Hf3GeO8 in Pmmm | r2SCAN+D3(BJ) | volume per atom: 11.8 Å3/atom
trigonal Ag3Rb4O2 in No. 150 | r2SCAN+rVV10 | volume per atom: 27.1 Å3/atom
monoclinic Zn2AuAg3Mg2Ca2 in No. 5 | BEEF-vdW | volume per atom: 22.7 Å3/atom
WMo3 in Cmcm | r²SCAN | volume per atom: 15.7 Å3/atom
tetragonal AlPt2Ti in No. 123, -2% biaxial strain in the (001) plane | HSE06 | volume per atom: 14.3 Å3/atom
cubic PtTi3 in No. 221 | r²SCAN | volume per atom: 16.1 Å3/atom; vs experiment: PtTi3 (Pm-3n): volume = 15.91 Å³/atom (diffraction)
Sr3Nd2UAs6 in C2/m | r2SCAN+rVV10 | volume per atom: 28.2 Å3/atom
rhombohedral Al6PAs5 in No. 146 | HSE06 | volume per atom: 22.4 Å3/atom
Al2Te5 in C2/m | r2SCAN+rVV10 | volume per atom: 32.5 Å3/atom
trigonal GaInMn2La6S14 in No. 143, no spin | HISS | volume per atom: 22.7 Å3/atom
Zr4NS5 in C2/m | r²SCAN | volume per atom: 19.1 Å3/atom
tetragonal Cu2BaSbAs in No. 129 | r²SCAN | volume per atom: 21.8 Å3/atom
monoclinic NiPd5 in No. 12 | HSE06 | volume per atom: 14.6 Å3/atom
InP0.067N0.933 in No. 186, chemically disordered alloy | r²SCAN | volume per atom: 16.1 Å3/atom
trigonal Co2B2O3Se3 in No. 143 | r2SCAN+rVV10 | volume per atom: 14.8 Å3/atom
rhombohedral Nb2SnMgBa4O12 in No. 166 | r²SCAN | volume per atom: 13.8 Å3/atom
trigonal Ru2MnBa3O9 in No. 164 | r2SCAN+U | volume per atom: 13.3 Å3/atom
Cs2UI4Br2 in P-1 | r2SCAN+U | volume per atom: 45.5 Å3/atom
triclinic MnMgSiO5 in No. 2 | r2SCAN+U | volume per atom: 9.9 Å3/atom
Ag2SeO2 in R-3m | r²SCAN | volume per atom: 18.5 Å3/atom
orthorhombic C2H3N5O2 in No. 19 | r2SCAN+rVV10 | volume per atom: 9.2 Å3/atom; vs experiment: volume = 9.82 Å³/atom (293 K, diffraction)
monoclinic Cu15O20As2 in No. 12 | r²SCAN | volume per atom: 10.8 Å3/atom
hexagonal ZrBr3 in No. 193 | r2SCAN+rVV10 | volume per atom: 30.6 Å3/atom
NiAs-type FeSb in P63/mmc | r²SCAN | volume per atom: 18.5 Å3/atom